DFT results

| Compound | Symmetry | Case | Theory | Remark | Result | experiment |
|---|---|---|---|---|---|---|
| orthorhombic ruthenium diboride | - | - | DFT-HSE06 | - | calculated band gap 0.00 eV | band gap = 0 eV (orthorhombic layered, puckered boron honeycomb, metallic, no gap) |
| PdAg₂F₅ | C2/m | - | PBEsol+DMFT | - | largest lasting moment of a d shell in the paramagnet 1.673 μB; largest instantaneous moment of a d shell 1.759 μB | - |
| (01-11) MnFeCo surface | P-3m1 | - | DFT-r2SCAN | - | work function 3.80 eV | - |
| LiAsF₆·3H₂O | P6₃mc | - | r²SCAN and r²SCAN+rVV10 | - | highest polar longitudinal frequency 3809 cm-1 | - |
| (011) SrIrIn₆ surface | Pmma | terminated by In over In and SrIn₂ | DFT-r2SCAN | - | tensile surface stress averaged over directions 1.1 N/m | - |
| ScAs₃S₆ | P2₁/m | - | r²SCAN+SOC | The undoped crystal's own electrons and holes change the coefficient by 10 μV/K or more up to 10¹⁸ per cm³ at 600 K and up to 10¹⁹ at 900 K, and the second set's often at heavier doping and lower temperature too. Those values, of which some even have their sign reversed, hang on the gap, and on giving electrons and holes the same relaxation time. r2SCAN usually makes a gap too narrow. HSE06 gives these bands a gap of 1.25 eV | undoped conductivity over relaxation time (best conducting, 600 K) 0.011 ×10¹⁸ per Ω m s; undoped conductivity over relaxation time (best conducting, 900 K) 0.21 ×10¹⁸ per Ω m s; undoped conductivity over relaxation time (second, 600 K) 0.0019 ×10¹⁸ per Ω m s; undoped conductivity over relaxation time (second, 900 K) 0.031 ×10¹⁸ per Ω m s; undoped conductivity over relaxation time (third, 600 K) 0.0015 ×10¹⁸ per Ω m s; undoped conductivity over relaxation time (third, 900 K) 0.023 ×10¹⁸ per Ω m s | - |
| LaIrGe | P6₃/mmc | Mössbauer hyperfine parameters of 193Ir | DFT-r2SCAN | - | isomer shift against Ir metal (Ir) 0.91 mm/s | - |
| calcium selenogallate | Fddd | Ho-for-Ca substitution (Ho_Ca), 8a position (0.12, 0.12, 0.12), optimal growth conditions for forming this defect | r²SCAN with HSE06 band edges | - | formation energy with Fermi level in mid gap 0.56 eV | - |